First-principles data

crystal & space group & case & measured & functional & remark & result \\
\hline
tetragonal SrNiSi (strontium nickel silicide) & P4/nmm, #129 & - & - & PBEsol & - & lowest zone-centre optic mode frequency (negative when imaginary) 85.80 cm⁻¹; phonon-limited basal-plane resistivity at room temperature 21.44 uOhm cm; ρph(300 K) along c 28.02 uOhm cm; EPC constant λ 0.367; electron mean free path at room temperature 7.132 nm \\
rhombohedral intermetallic Hf2WAl3 & R-3m, #166 & uniaxial [0001] strain of +3% & - & HISS & - & lowest zone-centre optic mode frequency (negative when imaginary) 110.7 cm⁻¹ \\
rhombohedral F3Na3O3Te & R3, #146 & - & - & PBEsol & - & lowest zone-centre optic mode frequency (negative when imaginary) 123.2 cm⁻¹ \\
orthorhombic Ca2LaSe3 (calcium lanthanum selenide) & Immm, #71 & - & - & rVV10 & - & lowest zone-centre optic mode frequency (negative when imaginary) 83.70 cm⁻¹ \\
CBrN & P4/nmm & at 0.5 GPa & - & rVV10 & - & lowest zone-centre optic mode frequency (negative when imaginary) 68.39 cm⁻¹ \\
rutile tin dioxide & - & (100)-plane biaxial strain: -0.75% & - & r²SCAN & - & lowest zone-centre optic mode frequency (negative when imaginary) 115.9 cm⁻¹ \\
tetragonal intermetallic Sc4Rh3Cu & P4/mmm, #123 & - & - & MACE-MPA-0 (machine-learned potential) & - & lowest zone-centre optic mode frequency (negative when imaginary) 66.16 cm⁻¹ \\
trigonal NbTiPtSe6 (niobium titanium platinum selenide) & P3m1, #156 & - & - & r2SCAN+D3(BJ) & - & lowest zone-centre optic mode frequency (negative when imaginary) 21.98 cm⁻¹ \\
orthorhombic AlAs2In3Sb2 & Pmm2, #25 & uniaxial [010] strain of +3% & - & PET-OMAD-S (machine-learned potential) & - & lowest zone-centre optic mode frequency (negative when imaginary) 37.18 cm⁻¹ \\
trigonal FIrS & P3m1, #156 & - & - & SevenNet-l3i5+D3(BJ) (machine-learned potential) & - & lowest zone-centre optic mode frequency (negative when imaginary) 184.0 cm⁻¹ \\
pyrite-type GeN2 & Pa-3 & +1.5% biaxial strain in the (001) plane & - & PBEsol & - & lowest zone-centre optic mode frequency (negative when imaginary) 208.6 cm⁻¹; mean electronic dielectric constant ε∞ 7.724; directionally averaged long-wavelength refractive index 2.779 \\
D022 Ni3V & - & (001)-plane biaxial strain: +1.5% & - & MEAM (force field) & - & lowest zone-centre optic mode frequency (negative when imaginary) 166.1 cm⁻¹ \\
tetragonal intermetallic In2GaBi3 & I-4m2, #119 & - & - & LDA & - & lowest zone-centre optic mode frequency (negative when imaginary) 25.72 cm⁻¹ \\
rock-salt indium monoselenide & Fm-3m, #225 & (001)-plane biaxial strain: +1.5% & - & PET-OMAD-S (machine-learned potential) & - & lowest zone-centre optic mode frequency (negative when imaginary) 80.60 cm⁻¹ \\
orthorhombic S2Sc2Se & Immm, #71 & - & - & PET-MAD-S 1.6 (machine-learned potential) & - & lowest zone-centre optic mode frequency (negative when imaginary) 70.63 cm⁻¹ \\
tetragonal intermetallic Rb2In2PbSn & P4mm, #99 & [001], [110] shear strain component = +1.8% & - & HSE06 & - & lowest zone-centre optic mode frequency (negative when imaginary) 25.78 cm⁻¹ \\
tetragonal Pb2MgS3 (lead magnesium sulfide) & I4/mmm, #139 & - & - & MACE-MPA-0 (machine-learned potential) & - & lowest zone-centre optic mode frequency (negative when imaginary) -120.9 cm⁻¹ \\
hexagonal intermetallic ScAuGa & P63/mmc, #194 & - & - & PBEsol & - & lowest zone-centre optic mode frequency (negative when imaginary) -31.80 cm⁻¹ \\
W2Cu3Zn & P4/mmm & - & - & PBEsol & - & lowest zone-centre optic mode frequency (negative when imaginary) 74.25 cm⁻¹; phonon-limited basal-plane resistivity at room temperature 11.16 uOhm cm; ρph(300 K) along c 35.53 uOhm cm; EPC constant λ 0.630; electron mean free path at room temperature 8.480 nm \\
hexagonal Ta2P3 (tantalum phosphide) & P-6m2, #187 & - & - & PET-MAD-S 1.6 (machine-learned potential) & - & lowest zone-centre optic mode frequency (negative when imaginary) 114.2 cm⁻¹ \\
rhombohedral AlC2O6Rb & R-3, #148 & - & - & HSE06 & - & lowest zone-centre optic mode frequency (negative when imaginary) 86.09 cm⁻¹ \\
Y3NbRu4 & P4/mmm & - & - & PET-OMat-S (machine-learned potential) & - & lowest zone-centre optic mode frequency (negative when imaginary) 52.29 cm⁻¹ \\
tetragonal Ga2GeMgN4 & I-42m, #121 & uniaxial [001] strain of -1.5% & - & PET-OMat-S (machine-learned potential) & - & lowest zone-centre optic mode frequency (negative when imaginary) 197.1 cm⁻¹ \\
BaCu2S2 & I4/mmm & +5.4% shear strain between [001] and [100] & - & r²SCAN & doubtful: the differences between the cells may be largely numerical noise or rounding & lowest zone-centre optic mode frequency (negative when imaginary) 66.78 cm⁻¹ \\
trigonal Mo5S6 (molybdenum sulfide) & P-31c, #163 & - & - & PET-OMat-S (machine-learned potential) & - & lowest zone-centre optic mode frequency (negative when imaginary) -102.0 cm⁻¹ \\
BaYBS4 & C2/m & - & - & r²SCAN & - & lowest zone-centre optic mode frequency (negative when imaginary) -48.76 cm⁻¹; mean electronic dielectric constant ε∞ 5.251; directionally averaged long-wavelength refractive index 2.292 \\
tetragonal InAlP2 (indium aluminum phosphide) & P-4m2, #115 & at 2 GPa & - & r²SCAN & - & lowest zone-centre optic mode frequency (negative when imaginary) 61.74 cm⁻¹ \\
rhombohedral zirconium diselenide & R-3m, #166 & - & - & rVV10 & - & lowest zone-centre optic mode frequency (negative when imaginary) 16.30 cm⁻¹ \\
trigonal Hf2C (hafnium carbide) & P-3m1, #164 & lattice fixed to that of Ta2C & - & r²SCAN & - & lowest zone-centre optic mode frequency (negative when imaginary) 158.9 cm⁻¹ \\
epsilon-titanium monoxide & - & (10-10)-plane biaxial strain: -0.8% & - & HSE06 & - & lowest zone-centre optic mode frequency (negative when imaginary) 263.1 cm⁻¹ \\
trigonal In4N2PSb & P3m1, #156 & - & - & CHGNet 0.3.0 (machine-learned potential) & doubtful: it relaxed to a cell whose proportions differ from the given one's by over 8% & lowest zone-centre optic mode frequency (negative when imaginary) 14.83 cm⁻¹ \\
orthorhombic barium orthosilicate & Fddd, #70 & lattice fixed to that of Sr2SiO4 & unstrained Ba2SiO4 (Pnma): refractive index = 1.83 (at 589 nm, greatest principal value, immersion) & PBEsol & - & lowest zone-centre optic mode frequency (negative when imaginary) -51.11 cm⁻¹; mean electronic dielectric constant ε∞ 3.576; directionally averaged long-wavelength refractive index 1.891 \\